Calculations on a sulfur dopant on an oxygen site in β-O3W (space group Pbcn) (8d site (0.22, 0.49, 0.01), growth conditions most favorable to the defect) with r2SCAN with HSE06 band edges (remark: further charges may be stable) yield a formation energy with Fermi level at valence band top (charge +4) of -7.99 eV, a formation energy with Fermi level at valence band top (charge +2) of -3.10 eV, a formation energy with Fermi level at valence band top (charge +1) of -0.48 eV and a formation energy with Fermi level at valence band top (charge 0) of 1.70 eV.

With r²SCAN, we obtain for IrPdSb4 (space group P21/c) a states at the Fermi level of 0.49 per eV per atom.

With HSE06, we obtain for the vacancy–oxygen complex (Va_Si–O_i) in beta-N4Si3 (remark: v_Si–O_i(-4) may not be converged; v_Si–O_i can rearrange into a lower defect) a transition level above valence band (-3/-4) of 3.42 eV and a transition level below conduction band (-3/-4) of 2.35 eV.

With r²SCAN, we obtain for BeNa2O4Si (space group P21/c) a calculated band gap of 5.46 eV.

Calculations on CrFO (space group P21/c) with r2SCAN + spin-orbit coupling yield an orbital moments (spins along b, Cr) of -0.025 μB.

Calculations on AgAuNi2 (space group Fm-3m) with AM05 yield a density of states within about 0.2 eV of the Fermi level of 1.425 states/eV per atom, a mean Fermi velocity of 1.871 10⁵ m/s, a spin polarisation near the Fermi level of -44.48 % and a largest spin moment on one atom of 0.206 μB.

With r²SCAN, we obtain for Nb2Pd3S8 (space group Pbam) a formation energy of -0.82 eV per atom.

Calculations on Br4I2Rb2S (space group C2/m) with r²SCAN yield a lowest optical phonon at the zone centre (negative if imaginary) of 12.16 cm⁻¹, a mean electronic relative permittivity of 5.164 and a long-wavelength refractive index (mean over directions) of 2.272.

Calculations on B2PTa5 (space group I4/mcm) with r²SCAN yield an electrons per atom (filled shells, Ta 5d) of 4.0, a band centre from the Fermi level (filled shells, Ta 5d) of -3.03 eV, an electrons per atom (filled shells, B 2p) of 2.6, a band centre from the Fermi level (filled shells, B 2p) of -4.04 eV, an electrons per atom (filled shells, P 3p) of 3.5 and a band centre from the Fermi level (filled shells, P 3p) of -5.61 eV.

With r²SCAN, we obtain for the Hf2N5Ti2Zr (001) surface (space group I4/mmm) a surface energy of 1.30 J/m².

With r²SCAN, we obtain for Ba2MgCuZn2 (space group Ibam) a mean Bader charge (Ba) of 1.01 e, a mean Bader charge (Mg) of 1.11 e, a mean Bader charge (Cu) of -0.51 e and a mean Bader charge (Zn) of -1.31 e.

With r²SCAN, we obtain for Fe2GaV (space group P4/mmm) a field gradient Vzz (Ga) of -4.07 ×10²¹ V/m², a field gradient's asymmetry (Ga) of 0.33, a quadrupole coupling size (Ga) of 16.8 MHz and a highest NQR line (Ga) of 8.56 MHz.

Calculations on the CuZr/a-SiO2 interface with r2SCAN with HSE06 band edges (remark: a learned potential made the glass; doubtful) yield a hole barrier of 5.463 eV.

Calculations on C8H24InPSi2 (space group P-1) with r2SCAN+rVV10 yield an electron density of states mass of 0.56 m_e, an effective density of conduction states at 300 K of 1.1e+19 per cm³, a distance to the next conduction band of 0.19 eV, a hole mass of 17 m_e, a hole density of states mass of 9.5 m_e and an effective density of valence states at 300 K of 7.4e+20 per cm³.

Calculations on CrMg2O8V3 (space group R-3) with r2SCAN+U and HSE06 yield a static dielectric constant of 10.6.

With r²SCAN, we obtain for AsNSr2Zn (space group P21/m) (at a temperature of 600 K) a frequency below which heat is carried (50%) of 54 cm-1 and a frequency below which heat is carried (90%) of 125 cm-1.

With r2SCAN with HSE06 band edges, we obtain for a sodium dopant on an aluminum site in alpha-Al2O3 (remark: further charges may be stable) a unpaired electrons (charge -1) of 1 and a unpaired electrons (charge -2) of 0.00.

Calculations on Bi3Se8Tl3Zr (space group R-3m) with r2SCAN+rVV10 yield an energy above hull of 17 meV/atom, a cohesive energy of 3.52 eV/atom, a density of 7.16 g/cm³ and a formation energy with spin-orbit coupling of -0.616 eV/atom.

Calculations on Sr2AuGe2 (space group C2/m) with r²SCAN yield a resistivity times mean free path along worst axis of 73.7 ×10⁻¹⁶ Ω m².

Calculations on Bi2PdTi4 (space group I4/mcm) with r²SCAN yield a shear modulus of 43.1 GPa, a Young's modulus of 111 GPa, a Poisson ratio of 0.28, a density of 8.28 g/cm³, a hydrostatic bulk modulus of 82.1 GPa and a universal anisotropy index of 0.18.

Calculations on Co6OF11 (space group Amm2) with r2SCAN+U yield an electron density of states mass of 10 m_e, an effective density of conduction states at 300 K of 8.4e+20 per cm³, a distance to the next conduction band of its spin of 0.35 eV, a distance to the conduction bottom of the other spin of 2.30 eV, a hole mass of 8.7 m_e and a hole density of states mass of 5.8 m_e.

Calculations on F4N2O2Zn (space group P21/c) with r2SCAN+rVV10 yield a magnetic moment of 0.00 μB per atom.

With r2SCAN+rVV10 shifted to the HSE06 gap, we obtain for C31H26N2O4S2 (space group P1) an onset of direct absorption at 10 per μm of 1.85 eV and an efficiency of an ideal solar cell 0.5 μm thick by direct absorption of 23.9 %.

In experiments on unstrained AuSn (P63/mmc), the volume is 22.35 Å³/atom (diffraction). Calculations on δ-AuSn (uniaxial [0001] strain of -0.5%) with GAM yield a volume of 25.9 Å³ per atom.